Simulation summary

At the r2SCAN+rVV10 level, IrVTe4 in Cm shows a states at the Fermi level per eV per atom of its element (Ir 5d) of 0.25, a states at the Fermi level per eV per atom of its element (V 3d) of 1.16, a states at the Fermi level per eV per atom of its element (Te 5s) of 0.009 and a states at the Fermi level per eV per atom of its element (Te 5p) of 0.34.

At the r2SCAN+rVV10 level, C12H18BBrN3P in P-1 shows a shear modulus of 3.2 GPa, a Young's modulus of 8.6 GPa, a Poisson ratio of 0.34, a density of 1.50 g/cm³, a hydrostatic bulk modulus of 8.2 GPa and a universal anisotropy index of 3.6.

According to r2SCAN+rVV10 shifted to the HSE06 gap, Mn2GeSe4 in I-42m has a refractive index at long wavelengths of 2.54, an electronic permittivity of 6.45, a refractive index at 589 nm of 2.78, a birefringence at long wavelengths of 0.033, a birefringence at 589 nm of 0.014 and an onset of direct absorption at 1 per μm of 2.77 eV.

According to r2SCAN, Sr3Al11 in Immm has a reflectance (450 nm) of 66 %, a reflectance (550 nm) of 63 %, a reflectance (633 nm) of 62 % and a reflectance (650 nm) of 61 %.

According to r2SCAN, BiCuO3 in Pnma (absolute temperature 300 K) has a lattice thermal conductivity within one 100 nm grain (a) of 2.6 W/(m K), a lattice thermal conductivity within one 100 nm grain (b) of 5.0 W/(m K) and a lattice thermal conductivity within one 100 nm grain (c) of 2.3 W/(m K).

At the MACE-MPA-0 (machine-learned potential) level, tin at the gallium position (10-fold site) in La3Ga3Al8 in Immm (site fraction 1/9) shows a substitution energy of 0.33 eV.

At the r2SCAN level, VCrPt6 in P-6m2 shows a site moments (V) of 1.39 μB.

At the HSE06 level, BaMnO2I in Cmcm shows a calculated least direct gap of 3.97 eV and a calculated band gap with spin-orbit coupling of 3.64 eV.

At the r2SCAN+rVV10 level, tetragonal CdSnAs2(101) with a tetragonal Ba2ZnN2(110) overlayer shows a work of separation of 1.19 J/m², a shortest distance across of 1.95 Å and an interface dipole of -2.34 eV.

At the AM05 level, CaH4Se2Br2 in C2/m (remark: without LO-TO splitting) shows a highest zone-center phonon frequency of 2246 cm⁻¹.

According to PBEsol ΔSCF, scaled to measurement, Ba2CaH6 in Cmce has an estimated energy of Ce³⁺'s lowest 4f-5d absorption of 1.67 eV.

At the r2SCAN level, ordered IrSn0.5Ge0.5 in Pmmn shows a permittivity at 633 nm (ε1) of -3.3 and a permittivity at 633 nm (ε2) of 18.

According to r2SCAN+rVV10, Rb2KAuO2 in Pnnm has a hole mass (along a) of 11 m_e, a hole mass (along c) of 14 m_e and a hole mass (along b) of 22 m_e.

According to r2SCAN+rVV10, C6H12CaN4O9S2 in P-1 has an energy above hull of 192 meV/atom, a cohesive energy of 4.53 eV/atom and a density of 1.97 g/cm³.

According to r2SCAN, Ba6Au3O in Cmc2_1 has a resistivity times mean free path along worst axis of 72.0 ×10⁻¹⁶ Ω m².

At the r2SCAN level, CuAlSi in F-43m shows a states at the Fermi level of 0.21 per eV per atom.

According to r2SCAN+rVV10, SrPb2GeTe4 in P2/m has a mean electron effective mass of 0.18 electron masses.

According to r2SCAN, Ba2Sr3Ge3Si4 in P-62m has a shear modulus of 31.5 GPa, a Young's modulus of 77.3 GPa, a Poisson ratio of 0.23, a density of 4.42 g/cm³, a hydrostatic bulk modulus of 47.3 GPa and a universal anisotropy index of 0.03.

According to PBEsol, ZrNi2Si2 in I4/mmm (P = 5 GPa) has a bulk modulus of 207 GPa.

According to r2SCAN, Sr4PdPt in I4_1/amd has a reflectance (450 nm) of 40 %, a reflectance (550 nm) of 73 %, a reflectance (633 nm) of 69 % and a reflectance (650 nm) of 67 %.

At the r2SCAN level, Ag2HgSF2 in Cmcm shows a mean Bader charge (Ag) of 0.60 e, a mean Bader charge (Hg) of 0.79 e, a mean Bader charge (S) of -0.48 e and a mean Bader charge (F) of -0.75 e.

At the HSE06 + SOC level, hole transport in half-Heusler YNiBi in F-43m shows a highest power factor over relaxation time (with a coefficient of at least 100 microvolt per K, 900 K) of 20 ×10¹⁰ W/(m K² s).

At the r2SCAN with HSE06 band edges level, molybdenum at the tantalum position in Ta2O5 in Cm (crystallographic site 2a located at 0.48, 0, 0.45) (remark: further charges may be stable) shows a unpaired electrons (charge +1) of 0.00, a unpaired electrons (charge 0) of 1, a unpaired electrons (charge -2) of 1 and a unpaired electrons (charge -3) of 2.

According to r2SCAN, La2CoPtN in P4/mmm has a mean field temperature of 834 K, a Curie Weiss temperature of 327 K and a magnon bandwidth of 708 meV.